DFT results

Formula  Symmetry  Case  Theory  Result  lab value
Ba2In2Se5  Pbca  -  DFT-HSE06  calculated minimum vertical gap between the valence and conduction bands 2.36 eV; calculated fundamental gap including spin–orbit effects 2.29 eV  -
Mg3MnN4  Pmn21  -  DFT-HSE06  calculated minimum vertical gap between the valence and conduction bands 1.36 eV  -
LiSn2IBr4  C2/m  -  DFT-HSE06  calculated minimum vertical gap between the valence and conduction bands 2.98 eV; calculated fundamental gap including spin–orbit effects 2.79 eV; calculated lowest direct bandgap including spin-orbit interaction 2.79 eV  -
MnPtPaO6  C2/c  -  DFT-HSE06  calculated minimum vertical gap between the valence and conduction bands 2.26 eV; calculated fundamental gap including spin–orbit effects 1.95 eV  -
SrCo(PO4)2  P-1  -  r2SCAN+U  calculated minimum vertical gap between the valence and conduction bands 0.55 eV  -
Na2ScSbS4  Imma  -  DFT-HSE06  calculated minimum vertical gap between the valence and conduction bands 2.30 eV; calculated fundamental gap including spin–orbit effects 1.88 eV; calculated lowest direct bandgap including spin-orbit interaction 2.29 eV  -
Pu2O2S  P63/mmc  -  DFT-HSE06  calculated minimum vertical gap between the valence and conduction bands 1.82 eV  -
CaLa2S4  Pnma  -  DFT-HSE06  calculated minimum vertical gap between the valence and conduction bands 2.62 eV; calculated fundamental gap including spin–orbit effects 2.61 eV  CaLa2S4 (Th3P4 type, I-43d): band gap = 2.7 eV (powder)
Na2CuScF7  Pnma  -  r2SCAN+U  calculated minimum vertical gap between the valence and conduction bands 2.98 eV  -
C11H12Cl2N2OS2  P-1  -  DFT-HSE06  calculated minimum vertical gap between the valence and conduction bands 3.96 eV; calculated fundamental gap including spin–orbit effects 3.96 eV  -
C10H10Br2Cl4CoN2  P-1  -  r2SCAN+rVV10  calculated minimum vertical gap between the valence and conduction bands 1.61 eV  -
NaScP2O7  P2_1/c  -  DFT-HSE06  calculated minimum vertical gap between the valence and conduction bands 7.14 eV; calculated fundamental gap including spin–orbit effects 7.14 eV  -
Tl2TeBr6  P4/mnc  r2SCAN+rVV10 optimized structure  r2SCANh  calculated minimum vertical gap between the valence and conduction bands 2.90 eV  optical gap = 2.06 eV (optical)
K2Sc2NpS6  C2/m  -  r2SCAN+rVV10  calculated minimum vertical gap between the valence and conduction bands 1.46 eV; calculated fundamental gap including spin–orbit effects 1.28 eV  -
TiCl4  P2_1/c  -  DFT-HSE06  calculated minimum vertical gap between the valence and conduction bands 4.66 eV; calculated fundamental gap including spin–orbit effects 4.62 eV  -
olivine Li2ZnBr4  -  -  DFT-r2SCAN  calculated minimum vertical gap between the valence and conduction bands 4.52 eV  -
Y2TeO6  P2_1/c  -  DFT-r2SCAN  calculated minimum vertical gap between the valence and conduction bands 4.34 eV; calculated fundamental gap including spin–orbit effects 4.33 eV  -
LiAg3O2  Ibam  -  GW (G0W0 from r2SCAN)  calculated minimum vertical gap between the valence and conduction bands 1.82 eV; spectral weight of the quasiparticle peak at the VBM 0.73; quasiparticle weight at the conduction band minimum 0.75; calculated fundamental gap including spin–orbit effects 1.81 eV; calculated lowest direct bandgap including spin-orbit interaction 1.81 eV  -
Na2B2Se7  C2/c  -  DFT-HSE06  calculated minimum vertical gap between the valence and conduction bands 2.59 eV  -
CsNaOs2O8  P-3m1  -  DFT-HSE06  calculated minimum vertical gap between the valence and conduction bands 1.55 eV  -
Mn4Sb2S7  P-1  -  DFT-HSE06  calculated minimum vertical gap between the valence and conduction bands 1.46 eV  -
FeF6  C2/c  -  DFT-HSE06  calculated minimum vertical gap between the valence and conduction bands 2.97 eV  -
BaGe2F6  C2/c  -  DFT-HSE06  calculated minimum vertical gap between the valence and conduction bands 5.36 eV; calculated fundamental gap including spin–orbit effects 5.36 eV  -
KCuTiBr6  C2  -  DFT-HSE06  calculated minimum vertical gap between the valence and conduction bands 1.87 eV; calculated fundamental gap including spin–orbit effects 1.81 eV  -
CaTi2O4  Cmcm  -  GW (G0W0 from HSE06)  calculated minimum vertical gap between the valence and conduction bands 2.50 eV; calculated fundamental gap including spin–orbit effects 2.50 eV; spectral weight of the quasiparticle peak at the VBM 0.75; quasiparticle weight at the conduction band minimum 0.77  -
PdTe2O5  P-42_1m  -  HSE06+D3  calculated minimum vertical gap between the valence and conduction bands 3.48 eV; density 5.91 g/cm3; formation energy ΔEcp relative to the most competing phases 93 meV per atom  -
ScInTe3  Cmc2_1  -  HSE06+D3  calculated minimum vertical gap between the valence and conduction bands 1.05 eV; density 6.04 g/cm3; formation energy ΔEcp relative to the most competing phases 65 meV per atom  -
BiGaTeO6  P312  -  GW (G0W0 from r2SCAN)  calculated minimum vertical gap between the valence and conduction bands 4.35 eV; spectral weight of the quasiparticle peak at the VBM 0.78; quasiparticle weight at the conduction band minimum 0.82; calculated fundamental gap including spin–orbit effects 3.66 eV; calculated lowest direct bandgap including spin-orbit interaction 3.68 eV  band gap = 3.49 eV (298 K, UV-vis diffuse reflectance)
rutile GeO2  -  -  DFT-HSE06  calculated minimum vertical gap between the valence and conduction bands 3.82 eV; density 6.25 g/cm3; formation energy ΔEcp relative to the most competing phases -457 meV per atom  optical gap = 5.35 eV (rutile, direct-allowed transition), density = 6.239 g/cm³ (α, tetragonal, 293 K)
C2H4B7N7  Pm  -  DFT-HSE06  calculated minimum vertical gap between the valence and conduction bands 5.85 eV  -
CdGaON  Pca2_1  -  DFT-HSE06  calculated minimum vertical gap between the valence and conduction bands 1.65 eV; calculated fundamental gap including spin–orbit effects 1.65 eV  -
ZnIn2Te4  I-4  -  DFT-HSE06  calculated minimum vertical gap between the valence and conduction bands 1.73 eV; calculated fundamental gap including spin–orbit effects 1.42 eV  smallest direct gap = 1.87 eV (reflectivity), band gap = 1.4 eV (roughly, a direct gap, at an unstated temperature, by optical absorption)